{"formula": "Sc5Au4Al", "sg": "P4/mmm, tetragonal", "xc": "DFT (r2SCAN)", "average volume per atom [Å³/atom]": 19.4}
{"formula": "Co62Fe22P16 metallic glass (at.%)", "xc": "DFT (r2SCAN)", "remark": "a learned potential made the glass", "dens. [g/cm^3]": 7.968, "⟨CN⟩": 12.255, "mean bond distance [Å]": 2.510, "energy of formation from the elements [eV per atom]": -0.087}
{"formula": "B2 MnZn", "xc": "DFT (r2SCAN)", "Re(ε) at 633 nm": -4.1, "imaginary part of the dielectric constant at a wavelength of 633 nm": 13}
{"formula": "C2/c Cu6Sn5(001) on P4/mmm K2PdCl4(201)", "xc": "r2SCAN+rVV10", "minimum interfacial distance [Å]": 2.28, "interface dipole potential [eV]": 0.10}
{"formula": "BaRh2B2", "sg": "Fddd", "xc": "DFT (r2SCAN)", "reflectivity (450 nm) [%]": 47, "reflectivity (550 nm) [%]": 49, "reflectivity (633 nm) [%]": 46, "reflectivity (650 nm) [%]": 45}
{"formula": "platinum diselenide (0001)/ScNi2(111)", "xc": "r2SCAN+rVV10", "ideal work of separation (W_sep) [J/m²]": 3.29, "minimum interfacial distance [Å]": 2.23, "contact potential V_c [eV]": 1.16}
{"formula": "TeO2", "sg": "C2, monoclinic", "case": "ε_biax = +3% in the (100) plane", "xc": "DFT (PBEsol)", "remark": "doubtful: it relaxed to a cell whose proportions differ from the given one's by over 8%", "lowest zone-centre optic mode frequency (negative when imaginary) [cm^-1]": 89.94, "mean electronic dielectric constant ε_∞": 5.251, "n_avg (long-wavelength limit, mean over directions)": 2.292, "experiment": "unstrained TeO2 (P41212): refractive index = 2.26 (at 633 nm); unstrained TeO2 (alpha, tetragonal paratellurite, P41212): electronic permittivity = 5.38 (single crystal, along c, 300 K, FT-IR reflectance)"}
{"formula": "Gd1.5In0.5O3", "sg": "Ia-3, cubic", "case": "random solid solution", "xc": "DFT (r2SCAN)", "E_mix [meV per atom]": 32.2, "symmetric Margules parameter W [eV per shared site]": 0.430, "net magnetic spin moment μ_spin [μ_B/atom]": 0.00, "crystallographic density D_x [g/cm^3]": 7.51, "relative volume deviation from Vegard's law [%]": 0.2}